| compound | symmetry | functional | remark | result | experimental value |
|---|---|---|---|---|---|
| CaRh6Zn5 | Immm | r2SCAN meta-GGA | - | energy above the ground-state hull 87 meV atom⁻¹; cohesive energy 3.88 eV/atom; N(E$_{F}$) 0.51 per eV per atom; band-structure Sommerfeld coefficient γ$_{band}$ 14.5 mJ/(mol K²); calculated density 9.60 g/cm3 | - |
| CaMoSbO6 | C2/c | r²SCAN+U | - | constant-volume heat capacity at 50 K 26.1 J/(mol K); constant-volume heat capacity at 100 K 67.5 J/(mol K); constant-volume heat capacity at 200 K 131.4 J/(mol K); constant-volume heat capacity at 298 K 168.3 J/(mol K); constant-volume heat capacity at 600 K 207.0 J/(mol K); constant-volume heat capacity at 1000 K 217.8 J/(mol K) | - |
| orthorhombic ScIrB$_{4}$ | Pbam | r2SCAN meta-GGA | - | energy above the ground-state hull 15 meV atom⁻¹; cohesive energy 6.61 eV/atom; N(E$_{F}$) 0.22 per eV per atom; band-structure Sommerfeld coefficient γ$_{band}$ 3.06 mJ/(mol K²); calculated density 8.12 g/cm3; formation energy with SOC -0.625 eV/atom | - |
| orthorhombic CuZn | Pnma | r2SCAN meta-GGA | - | energy above the ground-state hull 9 meV atom⁻¹; cohesive energy 2.78 eV/atom; N(E$_{F}$) 0.28 per eV per atom; band-structure Sommerfeld coefficient γ$_{band}$ 1.34 mJ/(mol K²); calculated density 8.60 g/cm3 | CuZn (zhanghengite, Pm-3m): density = 8.32 g/cm³ (calculated from X-ray cell) |
| monoclinic Ni$_{3}$GeSe$_{5}$ | P2/m | r2SCAN meta-GGA | - | energy above the ground-state hull 64 meV atom⁻¹; cohesive energy 3.67 eV/atom; N(E$_{F}$) 0.27 per eV per atom; band-structure Sommerfeld coefficient γ$_{band}$ 5.85 mJ/(mol K²); calculated density 6.66 g/cm3 | - |
| tetragonal yttrium phosphate (YPO4) | - | r2SCAN meta-GGA | - | constant-volume heat capacity at 50 K 10.2 J/(mol K); constant-volume heat capacity at 100 K 37.8 J/(mol K); constant-volume heat capacity at 200 K 76.2 J/(mol K); constant-volume heat capacity at 298 K 98.4 J/(mol K); constant-volume heat capacity at 600 K 129.6 J/(mol K); constant-volume heat capacity at 1000 K 141.6 J/(mol K) | heat capacity = 99.24 J/(mol K) (298.15 K, experimental value quoted from Gavrichev et al. 2010) |
| Co$_{0.61}$Ti$_{0.18}$Zr$_{0.11}$Hf$_{0.1}$ metallic glass | - | r2SCAN meta-GGA | a learned potential made the glass | lattice vibrational entropy at 300 K 3.99 k_B per atom; zero-point energy per atom 31.7 meV atom⁻¹ | - |
| Y2PtCu | Fm-3m | DFT (PBEsol) | - | lowest zone-center optical phonon frequency (negative if imaginary) 65.77 cm-1; isotropically averaged linear thermal expansion coefficient (TEC) at 300 K 12.27 ×10⁻⁶ K⁻¹; Grüneisen constant γ at 300 K 1.838; C$_{p}$(300 K) 101.08 J/(mol K); absolute entropy at 298.15 K 181.40 J/(mol K) | - |